compound, space group, case, experimental value, functional, remark, result
CaInGaSn, Pmmm, -, -, r2SCAN, -, ħω_p 7.21 eV; rms band velocity at the Fermi level 11.1 ×10⁵ m/s; ρλ 11.0 ×10⁻¹⁶ Ω m²; lowest free-carrier plasma energy 6.32 eV; Drude plasma energy (maximum over directions) 7.95 eV; figure of merit ρλ along the optimal transport axis 9.26 ×10⁻¹⁶ Ω m²
AgPt, Pmmn, "Pb substitutional on Ag, 1 out of 16", -, MACE-MPA-0 (machine-learned potential), -, energy of substitution 0.2 eV
Bi₂Pt₂Sn, P2₁/m, -, -, r2SCAN+rVV10, -, spectral extent of optical hyperbolicity 0.00 eV; interband ε2 averaged over 800–2500 nm 46
tetragonal FOY, P4/nmm, "S substitutional on F, defect formation energy minimized over growth conditions", -, r2SCAN with HSE06 band edges, -, formation energy in the 0 charge state with the Fermi level at the valence band maximum 2.87 eV; formation energy in the -1 charge state with the Fermi level at the valence band maximum 4.60 eV
clinopyroxene O₃SiZn, -, 600 K, -, r2SCAN, -, cutoff frequency for 50% of the phonon heat transport 135 cm⁻¹; cutoff frequency for 90% of the phonon heat transport 744 cm⁻¹
CoPt3Ni4, P4/mmm, -, -, PBEsol, -, DOS within ~0.4 eV of EF 1.411 states/eV per atom; spin polarization around the Fermi energy -43.88 %; VRH shear modulus G 104.2 GPa; Young's modulus (Voigt–Reuss–Hill average) 274.1 GPa; second-order elastic constant C11 413.7 GPa; second-order elastic constant C12 150.7 GPa
CoFeRh₆, P4/mmm, -, -, r2SCAN, -, Fermi-level density of states 0.82 per eV per atom
Ag₄Te₃, Fd3̄m, -, -, r2SCAN+rVV10, -, average net Bader charge per Ag atom 0.16 e; average net Bader charge per Te atom -0.22 e
MoS1.744O0.256, R3m, random alloy, -, HSE06, -, "energy of the lowest conduction band near the k-point (0.18, 0.18, 0) above the valence-band top 1.61 eV"
amorphous O₆₀La₄₀, -, W substitutional on La, -, HSE06, this method missed its lab check; a learned potential made the glass, site-to-site standard deviation of the vertical transition level (+3 → +2) relative to the valence band maximum 0.22 eV; site-to-site standard deviation of the vertical transition level (+2 → +3) relative to the valence band maximum 0.36 eV; site-to-site standard deviation of the vertical transition level (+2 → +1) relative to the valence band maximum 0.08 eV; site-to-site standard deviation of the vertical transition level (+1 → +2) relative to the valence band maximum 0.35 eV; site-to-site standard deviation of the vertical transition level (0 → +1) relative to the valence band maximum 0.27 eV; site-to-site standard deviation of the vertical transition level (-1 → 0) relative to the valence band maximum 0.28 eV
Ge₃HfPd₃Sc₂(0 1 0) slab, Amm2, 5.8 Å thick, -, r2SCAN, -, work function 3.5 eV
zinc blende BiGa, F4̄3m, -, -, r2SCAN+rVV10, -, ΔE (rock salt − this phase) 130 meV per atom
AlGaPd, I4mm, -, -, r2SCAN+D3(BJ)-ATM, -, E_f -0.5 eV atom⁻¹
NiSn, Pbam, -, -, r2SCAN, -, average net Bader charge per Ni atom -0.36 e; average net Bader charge per Sn atom 0.36 e
ordered Ba₀.₇₅Sr₀.₂₅ZrO₃, P4₂/nmc, -, -, r2SCAN, without LO-TO splitting, maximum zone-center phonon frequency (no LO-TO splitting) 795 cm⁻¹
CaCu₂S₄Si, I4̄2m, +0.8% uniaxial strain parallel to [100], -, r2SCAN, -, unit-cell edge length c 9.008 Å; density ρ 3.430 g cm⁻³; mean nearest-neighbor separation 2.258 Å; minimum first-shell distance around Si 2.127 Å; longest center-to-vertex distance in the Si coordination polyhedron 2.127 Å; mean ε_trans -0.409 %
ordered MgSiSb₀.₅P₀.₅As, P1, -, -, HSE06, -, E_f -0.3 eV atom⁻¹
BFeNi₂, Pnma, -, -, r2SCAN + SOC, -, orbital moment μL of Ni for b-axis magnetisation 0.018 μB
SrZrO3, Pnma, -, density 5.48 g/cm³, r2SCAN, -, energy above hull (E_hull) 0.0 meV per atom; crystal binding energy relative to isolated atoms 6.79 eV atom⁻¹; density ρ 5.42 g cm⁻³
CuIrSc₂, P4/mmm, -, -, r2SCAN, -, mean Bader basin volume V_Bader of Sc 10.4 Å³; mean Bader basin volume V_Bader of Ir 26.7 Å³; mean Bader basin volume V_Bader of Cu 19.4 Å³
LiO₃, Imm2, -, volume 9.78 Å³/atom (diffraction), PBEsol, -, V/N 9 A^3/atom
AlMn₂, Cmcm, -, -, r2SCAN, -, "normalized volume derivative of the magnetic moment, (V/M)(dM/dV) 1.04; bulk modulus B 73.1 GPa"
Ba₂CuS₅Sn, Cmc2₁, -, -, r2SCAN+rVV10, -, electronic density of states N(EF) with SO coupling 0.31 per eV per atom
Co₃IrNi₁₂, P4/mmm, -, -, r2SCAN, -, magnetization 1.04 T; electron spin polarisation at εF -71 %